First-principles data

| Crystal | Space group | Case | Method | Remark | Result | expt. |
|---|---|---|---|---|---|---|
| ZnMgO2 | P3m1, no. 156 | Mg monovacancy | r²SCAN with HSE06 band edges | - | emission bandwidth at 300 K for electron capture by a center of charge -1 0.55 eV | - |
| BiPd4Sr | F-43m, no. 216 | - | DFT-r2SCAN | - | CIE L* 80; colour parameter a* 6; b* value 7; chroma (C*ab) 10 | - |
| barium zirconium oxide (BaZrO3) | R-3c, no. 167 | - | DFT-r2SCAN | - | electronic band gap at the r2SCAN level without SOC 3.74 eV | BaZrO3 (perovskite, Pm-3m): band gap = 5.0 eV (powder, optical spectroscopy) |
| HgCu2O4 | I41/a, no. 88 | Cu interstitial | r²SCAN with HSE06 band edges | further charges may be stable | zero-phonon transition energy for hole capture by the q = +1 defect 0.88 eV; reorganisation energy λ for hole capture by a centre of charge +1 0.29 eV; PL peak position for radiative hole capture by the +1 charge state 0.59 eV; luminescence band width at 300 K for capture of a hole by the defect with charge +1 0.29 eV | - |
| Mo5W3 | Im-3m, no. 229 | - | DFT-PBEsol | - | K0 299 GPa | - |
| Ge6SiC | R3m, no. 160 | +0.5% uniaxial strain along [0001] | DFT-r2SCAN | - | wavenumber of the lowest-lying optical phonon at the Brillouin zone centre (negative if imaginary) 59.80 1/cm | - |
| ZrFeP | P4/nmm | - | DFT-r2SCAN | - | log-log slope of magnetic moment versus volume 0.91; bulk modulus −V(∂P/∂V) 165 GPa | - |
| Rh2Zr4N | Fd-3m, no. 227 | - | DFT-r2SCAN | has imaginary modes; without LO-TO splitting | highest optical phonon frequency at Γ 478 1/cm | - |
| Sr4P2O(001) (I4/mmm)/CuBSe2(101) (I-42d) junction | - | - | r²SCAN+rVV10 with HSE06 band edges | - | valence band offset of the film with respect to the substrate 0.58 eV; conduction band offset of the film with respect to the substrate 0.14 eV | - |
| PdTiHf | P4/nmm, no. 129 | - | DFT-r2SCAN | - | mean atoms-in-molecules (AIM) basin volume for Hf 16.9 Å³; mean atoms-in-molecules (AIM) basin volume for Ti 13.0 Å³; mean atoms-in-molecules (AIM) basin volume for Pd 22.0 Å³ | - |
| sodalite-type Al6Ca4O12Te | - | - | Boltzmann equation in r²SCAN | - | mode-averaged phonon linewidth normalized by frequency at 300 K with the r2SCAN meta-GGA 3.1 % | - |
| ErCuTe2O6Cl | P21/c, no. 14 | - | r²SCAN+U | - | volume per atom 16.3 Å3/atom | volume = 16.42 Å³/atom (293 K, diffraction) |
| CoFe3Zr2 | P63/mmc, no. 194 | - | DFT-PBEsol | - | net spin moment 0.77 μB per atom | - |
| WSe2(0001) (P63/mmc)/InGaAs2(112) (P-4m2) [zincblende (110)] | - | - | r²SCAN+rVV10 | - | work of separation 0.258 J/m²; smallest cross-interface atomic separation 3.40 angstrom; interface dipole (ID) -0.0508 eV | - |
| Cu5Li2S5 | C2, no. 5 | - | DFT-PBEsol | - | net spin moment 0.00 μB per atom | - |
| Cr5RbTe8 | C2/m, no. 12 | - | r²SCAN+rVV10 | - | elastic constant C11 62.3 GPa; elastic constant C12 23.5 GPa; elastic constant C13 28.2 GPa; elastic constant C22 82.6 GPa; elastic constant C23 28.4 GPa; elastic constant C33 60.5 GPa | - |
| ZnAgAu2 | Fm-3m, no. 225 | at 16 GPa | HISS | - | wavenumber of the lowest-lying optical phonon at the Brillouin zone centre (negative if imaginary) 114.2 1/cm | - |
| monohydrocalcite (CaCO3·H2O) | - | - | r²SCAN+rVV10 | - | electron effective mass 0.92 m0 | - |
| Ga2SO9TeH2 | P21/m, no. 11 | - | r²SCAN+rVV10 | - | magnitude of e²qQ/h at the S site 5.32 MHz; highest-frequency S NQR line 2.85 MHz | - |
| rutile tin(IV) oxide | - | In incorporated on the Sn sublattice complexed with Zn incorporated on the Sn sublattice | DFT-HSE06 | - | binding energy Eb (energy released on pairing) for Fermi level at the conduction band minimum -0.75 eV | - |
| Sr2ZnInO5 | Cmc21 | - | DFT-r2SCAN | - | elastic constant C44 47.7 GPa; elastic constant C55 54.0 GPa; elastic constant C66 68.6 GPa | - |
| CuCo2La | R-3m, no. 166 | - | DFT-r2SCAN | - | highest spin moment in any atom-centred sphere 1.60 μB | - |
| VPbTlCl6 | P312, no. 149 | - | r²SCAN+U+rVV10 | - | formation enthalpy -1.34 eV per atom | - |
| Np3NaRb4Se8 | R-3m, no. 166 | - | r²SCAN+rVV10 | - | D(EF) with spin-orbit interaction 0.32 per eV per atom | - |